Simulation summary

r²SCAN run on tetragonal Mg5Cu3 [P4/mmm] finished: energy of formation = -0.05 eV per atom
r2SCAN+rVV10 run on monoclinic C16H12N2 [P2_1/c] finished: electrons per atom (filled shells, C 2p) = 2.8, band centre from the valence band top (filled shells, C 2p) = -4.95 eV, electrons per atom (filled shells, H 1s) = 0.7, band centre from the valence band top (filled shells, H 1s) = -5.41 eV, electrons per atom (filled shells, N 2p) = 3.6, band centre from the valence band top (filled shells, N 2p) = -3.39 eV
r2SCAN with HSE06 band edges run on trigonal Li3HoSb2 [P-3m1], Li_Ho center, at the chemical potential limit most favorable to the defect (remark: further charges may be stable) finished: formation energy with Fermi level in mid gap = 0.12 eV
MACE-MPA-0 (machine-learned potential) run on monoclinic Y6ScInN8 [P2/m] finished: volume = 14.2 Å³ per atom
r²SCAN run on HfCrFeAl [F-43m] finished: magnetisation = 0.59 T
r2SCAN+rVV10 run on a-Sn0.79Ge0.16Ga0.05O1.98 (remark: a learned potential made the glass) finished: Cahill-Pohl minimum thermal conductivity at 300 K = 0.95 W/(m K), Cahill-Pohl minimum thermal conductivity at high temperature = 1.1 W/(m K), longitudinal speed of sound = 5.15 km/s, transverse speed of sound = 2.63 km/s
r2SCAN+rVV10 run on RbAtBr4 [C2/c] finished: hole mass (along b) = 2.3 m_e, hole mass (at 7° from [101]) = 2.7 m_e, hole mass (at 16° from [10−1]) = 3.6 m_e
r²SCAN run on trigonal Ti3Cu4In2 [P-3m1] finished: mean Bader charge (Ti) = 1.11 e, mean Bader charge (Cu) = -0.71 e, mean Bader charge (In) = -0.25 e
r²SCAN run on tetragonal BaPdPtAl2 [P4/nmm] finished: resistivity times mean free path along worst axis = 36.3 ×10⁻¹⁶ Ω m²
r²SCAN run on tetragonal TaPt2 [I4/mmm] finished: energy of formation = -0.81 eV per atom
r²SCAN run on orthorhombic CaNi4Ge [Cmmm] finished: colour CIELAB (L*) = 82, colour CIELAB (a*) = 0.00, colour CIELAB (b*) = 6, colour CIELAB (C*) = 6
r²SCAN run on LaAl(PO4)2 [P-3] finished: mean phonon frequency (La) = 108 cm-1, mean phonon frequency (Al) = 430 cm-1, mean phonon frequency (P) = 663 cm-1, mean phonon frequency (O) = 528 cm-1
r²SCAN run on WCo3 [I4/mmm] finished: magnetisation = 0.55 T, spin polarisation at Fermi level = -29 %
PET-OMAD-S (machine-learned potential) run on α-Li3N, (0001) biaxial strain, ε = +1% finished: volume = 11.0 Å³ per atom [observed: unstrained Li3N (P6/mmm): volume = 11.36 Å³/atom (diffraction)]
GGA-PBEsol run on tetragonal CaTiPt2Sn [I-4m2], using the CaTiPt2Al cell parameters (remark: without LO-TO splitting) finished: top optical phonon = 274 cm⁻¹
HSE06+D3 run on orthorhombic HgCdTe2 [Pbam] finished: bulk modulus in HSE06 = 33 GPa, shear modulus in HSE06 = 13 GPa, Young's modulus in HSE06 = 34 GPa, mean sound speed = 1.48 km/s, shear modulus of the softest plane and direction = 7.9 GPa
r²SCAN run on Tm2Co3Ga9 [Cmcm] finished: plasma frequency = 2.98 eV, rms Fermi velocity = 3.92 ×10⁵ m/s, resistivity times mean free path = 23.3 ×10⁻¹⁶ Ω m², lowest plasma frequency = 2.27 eV, highest plasma frequency = 3.35 eV, resistivity times mean free path along best axis = 18.9 ×10⁻¹⁶ Ω m²
r²SCAN run on monoclinic Zr2ZnGa3 (3 1 -1) surface [Cm] (remark: on the Ga side of (31−1), with the saddle 0.16 eV below the gas) finished: barrier to splitting gaseous NH3 in r2SCAN = 0.00 eV
r²SCAN run on tetragonal Ti4NbAl3 [P4/mmm] finished: shear modulus = 46.8 GPa, Young's modulus = 125 GPa, Poisson ratio = 0.34, density = 4.63 g/cm³, hydrostatic bulk modulus = 128 GPa, universal anisotropy index = 14
r²SCAN run on monoclinic Sr2Co2ScN3 [P2/m] finished: density = 4.89 g/cm³, energy above competing phases = 89 meV/atom, cohesive energy = 4.83 eV/atom, states at Fermi level = 0.03 per eV per atom
EAM (force field) run on Ti4Ag3 [I4/mmm] finished: shear modulus (Hill average) = 29.90 GPa, Young's modulus (Hill average) = 81.24 GPa, elastic constant C11 = 153.4 GPa, elastic constant C12 = 49.35 GPa, elastic constant C13 = 84.80 GPa, elastic constant C33 = 116.7 GPa
r²SCAN run on monoclinic PtSc4Se2S [P2/m] finished: states at the Fermi level per eV per atom of its element (Pt 5d) = 0.11, states at the Fermi level per eV per atom of its element (Sc 3d) = 0.87, states at the Fermi level per eV per atom of its element (Se 4p) = 0.080, states at the Fermi level per eV per atom of its element (S 3p) = 0.042
HSE06 run on MgCd7O8 [P3m1], Cl on O's site, site 1b at 1/3 2/3 0.89 finished: transition level above valence band (+1/0) = 1.44 eV, transition level below conduction band (+1/0) = 0.02 eV
LDA run on tetragonal Ga4P3Sb [I-42m] finished: energy of formation = -0.30 eV per atom
r2SCAN+rVV10 run on orthorhombic Sr4Pt [Cmce] finished: reflectance (450 nm) = 53 %, reflectance (550 nm) = 63 %, reflectance (633 nm) = 63 %, reflectance (650 nm) = 64 %
r²SCAN run on AlB2-type CrB2 finished: nearest neighbours (B–B) = 1.71 Å, nearest neighbours (Cr–B) = 2.30 Å
r²SCAN run on rhombohedral Mg2Zn3STe4 [R3m], (11-20) biaxial strain, ε = +1% finished: static permittivity = 9.3
r²SCAN run on Y3O2N [Pnma] finished: volume = 14.0 Å³ per atom
r2SCAN+U run on Fr2PuCl6 [P-3m1] finished: mean Bader charge (Fr) = 0.90 e, mean Bader charge (Pu) = 2.29 e, mean Bader charge (Cl) = -0.68 e
r²SCAN run on cubic NbFe [Pm-3m] finished: energy of formation = 0.06 eV per atom
r²SCAN run on delafossite AgAlO2 [R-3m] finished: vibrational free energy (50 K) = 73 meV/atom, vibrational free energy (100 K) = 71 meV/atom, vibrational free energy (200 K) = 63 meV/atom, vibrational free energy (298 K) = 48 meV/atom, vibrational free energy (600 K) = -31 meV/atom, vibrational free energy (1000 K) = -192 meV/atom
r²SCAN run on tetragonal Sr3Ag2Fe2O5Se2 [I4/mmm] finished: mean spins with what they induce (Fe) = 4.8 μB